VCoSi (Pnma) / r²SCAN / bulk over shear modulus 1.59 / longitudinal sound speed 7.46 km/s / transverse sound speed 4.36 km/s / mean sound speed 4.84 km/s / Debye temperature 630 K / minimum lattice thermal conductivity 1.7 W/(m K)
HfP2S8 (P-4n2) / r2SCAN+rVV10 / bulk over shear modulus 2.52 / longitudinal sound speed 3.05 km/s / transverse sound speed 1.55 km/s / mean sound speed 1.74 km/s / Debye temperature 177 K / minimum lattice thermal conductivity 0.40 W/(m K)
Hf2TiPd4P4 (Pm) / r²SCAN (remark: metallic, and in good metals electrons carry most of the heat) / bulk over shear modulus 2.25 / longitudinal sound speed 5.25 km/s / transverse sound speed 2.77 km/s / mean sound speed 3.10 km/s / Debye temperature 366 K / minimum lattice thermal conductivity 0.94 W/(m K)
AuBe5-type HfNi5 / r²SCAN (remark: metallic, and in good metals electrons carry most of the heat) / bulk over shear modulus 2.03 / longitudinal sound speed 5.60 km/s / transverse sound speed 3.05 km/s / mean sound speed 3.41 km/s / Debye temperature 442 K / minimum lattice thermal conductivity 1.2 W/(m K)
Mg3Mn5O4(BO3)4 (P1) / r2SCAN+U / bulk over shear modulus 2.04 / longitudinal sound speed 7.56 km/s / transverse sound speed 4.12 km/s / mean sound speed 4.59 km/s / Debye temperature 637 K / minimum lattice thermal conductivity 1.9 W/(m K)
SrMoO3 (P4/mmm) / r2SCAN+U (remark: metallic, and in good metals electrons carry most of the heat) / bulk over shear modulus 2.04 / longitudinal sound speed 7.12 km/s / transverse sound speed 3.88 km/s / mean sound speed 4.33 km/s / Debye temperature 550 K / minimum lattice thermal conductivity 1.5 W/(m K) [experiment: SrMoO3 (Pm-3m): Debye temperature = 510 K (polycrystal, 89% dense, from elastic constants, ultrasonic pulse-echo sound speeds)]
Ti3Ru2Rh (P4/mmm) / r²SCAN (remark: metallic, and in good metals electrons carry most of the heat) / bulk over shear modulus 2.38 / longitudinal sound speed 6.37 km/s / transverse sound speed 3.31 km/s / mean sound speed 3.70 km/s / Debye temperature 452 K / minimum lattice thermal conductivity 1.2 W/(m K)
La8ScIn2 (Immm) / r²SCAN (remark: metallic, and in good metals electrons carry most of the heat) / bulk over shear modulus 2.54 / longitudinal sound speed 2.95 km/s / transverse sound speed 1.50 km/s / mean sound speed 1.68 km/s / Debye temperature 154 K / minimum lattice thermal conductivity 0.31 W/(m K)
Ag5(BF4)2F4 (P-1) / r²SCAN / bulk over shear modulus 4.01 / longitudinal sound speed 3.31 km/s / transverse sound speed 1.43 km/s / mean sound speed 1.62 km/s / Debye temperature 204 K / minimum lattice thermal conductivity 0.62 W/(m K)
InAl7N8 (Cm) / r²SCAN / bulk over shear modulus 1.70 / longitudinal sound speed 9.51 km/s / transverse sound speed 5.46 km/s / mean sound speed 6.06 km/s / Debye temperature 812 K / minimum lattice thermal conductivity 2.3 W/(m K)
Rh7B3 (P63mc) / r²SCAN (remark: metallic, and in good metals electrons carry most of the heat) / bulk over shear modulus 3.76 / longitudinal sound speed 5.69 km/s / transverse sound speed 2.52 km/s / mean sound speed 2.85 km/s / Debye temperature 375 K / minimum lattice thermal conductivity 1.2 W/(m K)
Ti4PdZn5 (P4/mmm) / r²SCAN (remark: metallic, and in good metals electrons carry most of the heat) / bulk over shear modulus 2.72 / longitudinal sound speed 5.19 km/s / transverse sound speed 2.58 km/s / mean sound speed 2.89 km/s / Debye temperature 348 K / minimum lattice thermal conductivity 0.94 W/(m K)
YMgAgGa (F-43m) / r²SCAN (remark: metallic, and in good metals electrons carry most of the heat) / bulk over shear modulus 2.29 / longitudinal sound speed 4.37 km/s / transverse sound speed 2.29 km/s / mean sound speed 2.57 km/s / Debye temperature 279 K / minimum lattice thermal conductivity 0.66 W/(m K)
Ba2MgZn4In3 (P-4m2) / r²SCAN (remark: metallic, and in good metals electrons carry most of the heat) / bulk over shear modulus 2.01 / longitudinal sound speed 3.51 km/s / transverse sound speed 1.92 km/s / mean sound speed 2.14 km/s / Debye temperature 216 K / minimum lattice thermal conductivity 0.47 W/(m K)
Ca2MgRhO6 (C2/m) / r²SCAN / bulk over shear modulus 2.22 / longitudinal sound speed 7.20 km/s / transverse sound speed 3.82 km/s / mean sound speed 4.27 km/s / Debye temperature 565 K / minimum lattice thermal conductivity 1.6 W/(m K)
TaNb2VSe8 (R3m) / r2SCAN+rVV10 (remark: metallic, and in good metals electrons carry most of the heat) / bulk over shear modulus 1.66 / longitudinal sound speed 3.52 km/s / transverse sound speed 2.03 km/s / mean sound speed 2.26 km/s / Debye temperature 240 K / minimum lattice thermal conductivity 0.54 W/(m K)
MgHf2Ni9 (P4/mmm) / r²SCAN (remark: metallic, and in good metals electrons carry most of the heat) / bulk over shear modulus 1.96 / longitudinal sound speed 5.44 km/s / transverse sound speed 2.99 km/s / mean sound speed 3.34 km/s / Debye temperature 430 K / minimum lattice thermal conductivity 1.2 W/(m K)
Co4IrGa5 (P4/mmm) / r²SCAN (remark: metallic, and in good metals electrons carry most of the heat) / bulk over shear modulus 2.07 / longitudinal sound speed 5.51 km/s / transverse sound speed 2.99 km/s / mean sound speed 3.33 km/s / Debye temperature 432 K / minimum lattice thermal conductivity 1.2 W/(m K)
Co7Ge (Pmm2) / r²SCAN (remark: metallic, and in good metals electrons carry most of the heat) / bulk over shear modulus 2.46 / longitudinal sound speed 5.89 km/s / transverse sound speed 3.02 km/s / mean sound speed 3.39 km/s / Debye temperature 453 K / minimum lattice thermal conductivity 1.3 W/(m K)
YCuAu (Cmcm) / r²SCAN (remark: metallic, and in good metals electrons carry most of the heat) / bulk over shear modulus 2.75 / longitudinal sound speed 3.73 km/s / transverse sound speed 1.85 km/s / mean sound speed 2.07 km/s / Debye temperature 229 K / minimum lattice thermal conductivity 0.57 W/(m K)
Hf2NiCu3In2 (P3m1) / r²SCAN (remark: metallic, and in good metals electrons carry most of the heat) / bulk over shear modulus 2.21 / longitudinal sound speed 4.56 km/s / transverse sound speed 2.42 km/s / mean sound speed 2.70 km/s / Debye temperature 318 K / minimum lattice thermal conductivity 0.82 W/(m K)
Ba3ScIn4 (P4/mmm) / r²SCAN (remark: metallic, and in good metals electrons carry most of the heat) / bulk over shear modulus 2.01 / longitudinal sound speed 3.07 km/s / transverse sound speed 1.68 km/s / mean sound speed 1.87 km/s / Debye temperature 173 K / minimum lattice thermal conductivity 0.34 W/(m K)
Zr2CoRh (P21/m) / r²SCAN (remark: metallic, and in good metals electrons carry most of the heat) / bulk over shear modulus 2.97 / longitudinal sound speed 5.02 km/s / transverse sound speed 2.42 km/s / mean sound speed 2.72 km/s / Debye temperature 314 K / minimum lattice thermal conductivity 0.82 W/(m K)
Zr2Ag3 (P4/nmm) / r²SCAN (remark: metallic, and in good metals electrons carry most of the heat) / bulk over shear modulus 2.56 / longitudinal sound speed 4.56 km/s / transverse sound speed 2.31 km/s / mean sound speed 2.59 km/s / Debye temperature 287 K / minimum lattice thermal conductivity 0.71 W/(m K)
MgZrSb2 (P-3m1) / r2SCAN+rVV10 (remark: metallic, and in good metals electrons carry most of the heat) / bulk over shear modulus 1.79 / longitudinal sound speed 4.48 km/s / transverse sound speed 2.53 km/s / mean sound speed 2.81 km/s / Debye temperature 285 K / minimum lattice thermal conductivity 0.62 W/(m K)
YGa2Ge (P4/mmm) / r²SCAN (remark: metallic, and in good metals electrons carry most of the heat) / bulk over shear modulus 2.29 / longitudinal sound speed 4.32 km/s / transverse sound speed 2.27 km/s / mean sound speed 2.54 km/s / Debye temperature 281 K / minimum lattice thermal conductivity 0.68 W/(m K)
Sr2MgH6 (P-3m1) / r²SCAN / bulk over shear modulus 1.19 / longitudinal sound speed 5.62 km/s / transverse sound speed 3.54 km/s / mean sound speed 3.90 km/s / Debye temperature 506 K / minimum lattice thermal conductivity 1.3 W/(m K)
LaMgCu4 (F-43m) / r²SCAN (remark: metallic, and in good metals electrons carry most of the heat) / bulk over shear modulus 2.57 / longitudinal sound speed 4.36 km/s / transverse sound speed 2.21 km/s / mean sound speed 2.47 km/s / Debye temperature 289 K / minimum lattice thermal conductivity 0.75 W/(m K)
BaNiIrSi2 (I-4m2) / r²SCAN (remark: metallic, and in good metals electrons carry most of the heat) / bulk over shear modulus 2.04 / longitudinal sound speed 4.06 km/s / transverse sound speed 2.21 km/s / mean sound speed 2.46 km/s / Debye temperature 270 K / minimum lattice thermal conductivity 0.64 W/(m K)
Zn4MnTe5 (I-4) / r2SCAN+rVV10 / bulk over shear modulus 2.33 / longitudinal sound speed 3.77 km/s / transverse sound speed 1.97 km/s / mean sound speed 2.20 km/s / Debye temperature 214 K / minimum lattice thermal conductivity 0.46 W/(m K)
Y2CuZn (P4/mmm) / r²SCAN (remark: metallic, and in good metals electrons carry most of the heat) / bulk over shear modulus 1.97 / longitudinal sound speed 4.45 km/s / transverse sound speed 2.45 km/s / mean sound speed 2.73 km/s / Debye temperature 291 K / minimum lattice thermal conductivity 0.67 W/(m K)
Rb3Bi5Cu2S10 (Pnnm) / r2SCAN+rVV10 / bulk over shear modulus 1.79 / longitudinal sound speed 3.46 km/s / transverse sound speed 1.96 km/s / mean sound speed 2.18 km/s / Debye temperature 218 K / minimum lattice thermal conductivity 0.47 W/(m K)